First-principles data

At the r2SCAN with spin–orbit coupling level, SrRh₂Ga₂ [Fddd] (remark: The undoped crystal's own electrons and holes change the coefficient by 10 μV/K or more up to 10¹⁹ per cm³ at 300 K, up to 10²⁰ at 600 K and up to 10²¹ at 900 K, and the second set's often at heavier doping and lower temperature too. Those values, of which some even have their sign reversed, hang on the gap, and on giving electrons and holes the same relaxation time. HSE06 gives these bands a gap of 0.05 eV) shows an undoped electrical conductivity over relaxation time along the a axis at 300 K of 0.99 ×10¹⁸ per Ω m s, an undoped electrical conductivity over relaxation time along the a axis at 600 K of 7.1 ×10¹⁸ per Ω m s, an undoped electrical conductivity over relaxation time along the a axis at 900 K of 18 ×10¹⁸ per Ω m s, a b-axis electrical conductivity per relaxation time σ/τ of the undoped material at 300 K of 2.4 ×10¹⁸ per Ω m s, a b-axis electrical conductivity per relaxation time σ/τ of the undoped material at 600 K of 8.7 ×10¹⁸ per Ω m s and a b-axis electrical conductivity per relaxation time σ/τ of the undoped material at 900 K of 19 ×10¹⁸ per Ω m s. According to r2SCAN+rVV10, amorphous Hf49Si26La25 oxide (remark: a learned potential made the glass) has an optical relative permittivity ε_opt of 3.74 and a static dielectric constant ε_0 of 17.6. According to r²SCAN, tin-119 Mössbauer spectra of U₂Rh₂Sn [P4/mbm] has a Sn IS vs. CaSnO₃ or SnO₂ of 1.83 mm/s, a Sn quadrupole splitting of -0.54 mm/s, a principal EFG component V_zz at the Sn site of 6.54 ×10²¹ V/m² and a η of the EFG at Sn of 0.00. According to r²SCAN, Sr on Hf's site next to Ti on Hf's site in HfO2 [Pca21] (remark: the host may rearrange around Sr_Hf–Ti_Hf(+2); the host may rearrange around Sr_Hf–Ti_Hf(+1)) has a transition level ε(2+/+) measured from the VBM of -0.17 eV. According to r2SCAN with HSE06 band edges, TiSi2 on BeTe(001) (remark: this method failed a lab check: a barrier's change between two contacts on one III–V crystal; this method failed a lab check: a barrier's change between two nitrides or other such compounds on Si or Ge) has an n-type barrier height of 1.55 eV and a p-type barrier height of 0.86 eV. At the r²SCAN level, Sr2MgAu3Al4 [P-4m2] shows a hyperbolic bandwidth of 0.00 eV and a mean interband ε″ (800–2500 nm) of 29. According to r²SCAN, MgNb2Ir3 [P4/mmm] has a perceptual lightness L* of 80, an a* value of -2, a CIELAB b* of -1 and a chroma (C*_ab) of 3. According to HSEsol, La₄Au₆CuAgAl₈ [I-42m] (remark: doubtful: it includes the strain energy of another functional's geometry) has an E_mix (ref. La₂Au₃AgAl₄ and La₂Au₃CuAl₄, both P-4m2) of -2.892 meV per atom. According to r²SCAN, Zr₂CoSn₂ [C2/m] has a principal EFG component V_zz at the Co site of -4.29 ×10²¹ V/m², a η of the EFG at Co of 0.64, a Co NQCC (absolute value) of 43.6 MHz and a highest zero-field quadrupole resonance frequency of the Co nuclei of 8.94 MHz. According to r2SCAN with spin–orbit coupling, hole-type charge carriers in RbY₂CuS₄ [Cmcm] (remark: The undoped crystal's own electrons and holes change the coefficient by 10 μV/K or more up to 10¹⁸ per cm³ at 900 K, and the second set's often at heavier doping and lower temperature too. Those values hang on the gap, and on giving electrons and holes the same relaxation time. r2SCAN usually makes a gap too narrow) has a max. power factor/τ (Seebeck magnitude ≥ 100 μV/K, T = 300 K) of 6.8 ×10¹⁰ W/(m K² s). According to r2SCAN+rVV10, GdPSeS3 [P21/m] has a shear modulus of elasticity of 10.7 GPa, an elastic modulus (E) of 28.4 GPa, a Poisson's ratio σ of 0.32, a D_calc of 4.19 g/cm3, a bulk modulus B of 22.7 GPa and an A_U of 4.0. According to r²SCAN, Fe₅Ga₃Ge₂ [Cmcm] has a ⟨V_Bader⟩(Fe) of 11.8 Å3, a ⟨V_Bader⟩(Ga) of 15.4 Å3 and a ⟨V_Bader⟩(Ge) of 16.2 Å3. At the r2SCAN+rVV10 level, C₁₄H₁₂O₁₀Pb₂S₂ [P2₁/c] shows a hull distance of 176 meV per atom, a cohesive energy of 5.00 eV atom⁻¹, a D_calc of 3.16 g/cm3 and a ΔH_f (incl. SOC) of -0.566 eV atom⁻¹. According to full matrix elements in PBEsol, on HSE06's bands, LiTaIrGa [F-43m] (carriers: electrons) has a mobility of electrons from a full-matrix-element calculation of 310 cm2/V·s. According to HSE06 with spin–orbit coupling, negative charge carriers (e⁻) in α-GeSe [Pnma] has a thermoelectric power (TEP) at 300 K with doping of 1e+18 per cubic centimetre of -496 uV/K, a thermoelectric power (TEP) at 300 K with doping of 1e+19 per cubic centimetre of -308 uV/K, a thermoelectric power (TEP) at 300 K with doping of 1e+20 per cubic centimetre of -163 uV/K and a thermoelectric power (TEP) at 300 K with doping of 1e+21 per cubic centimetre of -43 uV/K. At the MS1 level, Ge₂N₂O [Cmc2₁] shows a V/N of 13.7 Å3/atom. Experimentally, it has a volume of 13.68 Å³/atom (diffraction). At the r2SCAN on a learned potential's paths level, Al interstitial migration in Sr₃YAl₈ [R3m] (path: the easiest) shows an activation energy for migration of 0.17 eV. According to r2SCAN+rVV10 shifted to the HSE06 gap, C₃H₃BrN₂ [P2₁/c] has a photon energy at which the direct absorption coefficient reaches 1 μm⁻¹ of 5.29 eV, a calculated offset of the absorption onset above the band gap of 0.08 eV, a photon energy at which the direct absorption coefficient reaches 10 μm⁻¹ of 5.41 eV, a direct absorption coefficient at 589 nm of 0.00 per μm and an ideal solar conversion efficiency of a 0.5 micron thick PV cell without phonon-assisted absorption of 0.0 %. According to r²SCAN, RuO(SO₄) [C2/c] has a Ru-projected ⟨ω_ph⟩ of 254 cm-1, a S-projected ⟨ω_ph⟩ of 675 cm-1 and an O-projected ⟨ω_ph⟩ of 516 cm-1. At the r²SCAN level, LaZr9O20 [P1] shows an elastic constant C11 of 269 GPa, an elastic constant C12 of 146 GPa, an elastic constant C13 of 157 GPa, an elastic constant C22 of 358 GPa, an elastic constant C23 of 137 GPa and an elastic constant C33 of 329 GPa. At the r²SCAN level, Ba₄Mg₆F₁₉ [I23] (remark: has imaginary modes) shows a largest imaginary phonon frequency of -107 cm-1. At the PBEsol with spin–orbit coupling level, Pd₅TlP [P4/mmm] shows a maximum phonon energy of 42 meV. At the PET-MAD-S 1.6 (machine-learned potential) level, CaY₂Cu₆(10-10) [P6/mmm] (12.5 Å film) shows a surface energy σ of 1.37 J/m2. At the HSE level, Rb₂LiAlCl₆ [Fm-3m] shows a calculated bandgap energy of 5.50 eV. At the r2SCAN+rVV10 level, R3m InSe(0001) on F-43m BeTe(110), fit 3 shows an interfacial work of separation of 0.174 J/m2, a minimum interfacial distance of 3.65 Å and an interfacial dipole energy of 0.0933 eV. At the r²SCAN level, Ge₇Si₉ [Pm] shows a ⟨V_Bader⟩(Ge) of 22.8 Å3 and a ⟨V_Bader⟩(Si) of 19.9 Å3. At the r²SCAN level, Sc2Ag2C [R-3m] shows a DOS at the Fermi level of 0.40 per eV per atom. According to r²SCAN, Sb substituting for Mo in TaMoN [P4/nmm] (6.25% Sb) has a unit-cell edge length a of 3.067 Å, a c-axis lattice parameter of 7.926 Å, a mean shortest interatomic distance from the doping site of 2.621 Å and a ΔV_atom/V_atom of 0.788 %. At the DFT-LDA level, CdHgSSe [P3m1] (remark: without LO-TO splitting) shows a highest phonon wavenumber at q = 0 (without LO–TO splitting) of 273 cm-1. At the r²SCAN level, Nb₃V₃Sb₂ [R32] shows a total magnetic moment per atom of 0.00 μ_B/atom. According to HSE, HgGaSbTe [Pmn2₁] has a total magnetic moment per atom of 0.00 μ_B/atom. According to HSE06 with r2SCAN's spin-orbit shift, PtSSe/HfS₂ bilayer has a calculated band gap E_g of HfS₂ of 2.007 eV and a calculated band gap E_g of PtSSe of 2.111 eV.